Computed values

V4O7 (I-4) / DFT (PBE) / maximum on-site magnetic moment 0.70 μB / net magnetization 0.00 T / absolute DOS spin polarization at E_F 0.0 % / energy of the lowest non-ferromagnetic order relative to the ferromagnetic state -3 meV per magnetic atom
Ba7Mn16P16 (P4/mmm) / DFT (r2SCAN) / maximum on-site magnetic moment 3.65 μB / net magnetization 0.00 T / absolute DOS spin polarization at E_F 0.0 % / energy of the lowest non-ferromagnetic order relative to the ferromagnetic state -447 meV per magnetic atom
Na2NiVCl6 (R3) / r2SCAN+U / maximum on-site magnetic moment 2.47 μB / net magnetization 0.05 T / energy of the lowest non-ferromagnetic order relative to the ferromagnetic state -17 meV per magnetic atom
CsMnSb2 (I4/mmm) / r2SCAN+rVV10 / maximum on-site magnetic moment 4.05 μB / net magnetization 0.00 T / absolute DOS spin polarization at E_F 0.0 % / energy of the lowest non-ferromagnetic order relative to the ferromagnetic state -144 meV per magnetic atom
CoI2 (C2) / r2SCAN+U / maximum on-site magnetic moment 2.59 μB / net magnetization 0.00 T / energy of the lowest non-ferromagnetic order relative to the ferromagnetic state -27.3 meV per magnetic atom
Sc2Al (P63/mmc) / DFT (r2SCAN) / maximum on-site magnetic moment 0.32 μB / net magnetization 0.14 T / absolute DOS spin polarization at E_F 53 %
YCo4Ni8 (I4/mmm) / DFT (r2SCAN) / maximum on-site magnetic moment 2.01 μB / net magnetization 0.90 T / absolute DOS spin polarization at E_F 64 % / energy of the lowest non-ferromagnetic order relative to the ferromagnetic state 69 meV per magnetic atom
DyNi2B2 (I4/mmm) / DFT (r2SCAN) (remark: 4f moments left out; the magnetic order is undecided) / maximum on-site magnetic moment 0.26 μB / net magnetization 0.13 T / absolute DOS spin polarization at E_F 14 % / energy of the lowest non-ferromagnetic order relative to the ferromagnetic state 1 meV per magnetic atom
NiAs-type CrSe (P63/mmc) / DFT (r2SCAN) / maximum on-site magnetic moment 3.71 μB / net magnetization 1.21 T / absolute DOS spin polarization at E_F 100 % / energy of the lowest non-ferromagnetic order relative to the ferromagnetic state 25 meV per magnetic atom [experimental value: ordered moment 2.9 μB (powder, for Cr, in the basal plane, neutron diffraction)]
Mn4FeBe7 (P-3m1) / DFT (r2SCAN) / maximum on-site magnetic moment 3.46 μB / net magnetization 0.00 T / absolute DOS spin polarization at E_F 0.0 % / energy of the lowest non-ferromagnetic order relative to the ferromagnetic state -103 meV per magnetic atom
RbMnCl4 (P-1) / r2SCAN+U+rVV10 / maximum on-site magnetic moment 3.77 μB / net magnetization 0.29 T / energy of the lowest non-ferromagnetic order relative to the ferromagnetic state 2 meV per magnetic atom
rutile FeF2 / PBE+U / maximum on-site magnetic moment 3.43 μB / net magnetization 0.00 T / energy of the lowest non-ferromagnetic order relative to the ferromagnetic state -21 meV per magnetic atom [experimental value: ordered moment 4.05 μB (for Fe, at a low temperature); FeF2 (amorphous): saturation moment per atom 1.3 μB (film, approximate; saturated at high field, below 21 K, magnetization)]